Crystal & Space group & Case & Method & Atomic volume [Å³ per atom] & experiment \\
\hline
B-ditantalum pentoxide & - & (100) in-plane biaxial strain of -1% & HSE06 hybrid DFT & 11.8 & unstrained Ta2O5 (Pmmm): volume = 12.73 Å³/atom (diffraction) \\
Rb$_{2}$Ag$_{2}$PdCl$_{6}$ & C2/m & - & r2SCAN+rVV10 & 26.2 & - \\
MgMoCl$_{6}$ & R-3 & - & optB88-vdW & 22.6 & - \\
ScMg$_{2}$Zn & I4/mmm & - & r2SCAN meta-GGA & 20.2 & - \\
Mo2 S8 Ta1 Tc1 & Cmcm & - & HSE06+D3 & 16.9 & - \\
Mg$_{2}$Co$_{6}$C & Fm-3m & - & DFT (PBEsol) & 10.8 & - \\
NbAg$_{3}$ & P4/nmm & - & r2SCAN+SOC & 17.7 & - \\
TiOI & Pmmn & - & r2SCAN+U+rVV10 & 21.6 & - \\
high-pressure orthorhombic iron tetraphosphide & - & - & r2SCAN meta-GGA & 14.1 & volume = 14.13 Å³/atom (diffraction) \\
Cs$_{2}$CdSn$_{3}$Se$_{8}$ & P2$_{1}$2$_{1}$2$_{1}$ & - & optB88-vdW & 34.0 & volume = 33.44 Å³/atom (293 K, diffraction) \\
Pb$_{2}$SnAs$_{2}$S$_{6}$ & P-3 & - & r2SCAN+rVV10 & 25.6 & - \\
TiO2 & Pbcn & - & HSE06 hybrid DFT & 10.3 & TiO2 (P42/mnm): volume = 10.38 Å³/atom (diffraction) \\